Laboratory data

compound	volume of the unit cell (measured) [Å³]
SrMoO3 (cubic perovskite, Pm-3m, Z = 1)	62.81
Ti6O11 (P-1, Z = 2, diffraction)	357.8
K4Rb2Co2O5 (P42/mnm, Z = 2)	532.8
GeTe (rhombohedral distorted rocksalt, R3m, hexagonal axes, 6 atoms per cell, 309 K, hexagonal setting, neutron powder diffraction)	160.3
Sb (rhombohedral, R-3m, hexagonal axes, 6 atoms per cell)	181
EuYSi4N7 (P63mc, Z = 2, powder X-ray diffraction)	306.4
C10H9BrO3 (P21, 46 atoms per cell, 173 K, diffraction)	502.6
TlSbS2 (P-1, Z = 4, diffraction)	426.6
K4Sn23 (Pm-3n, Z = 2, diffraction)	1741
ZrMo2 (C15 Laves, Fd-3m, Z = 8, polycrystal, X-ray diffraction)	437.1
Ga3Pu (α, Mg3Cd type, P63/mmc, 8 atoms per cell)	155.1
CoH18C2S2N2O12 (P-1, Z = 1, 293 K, diffraction)	319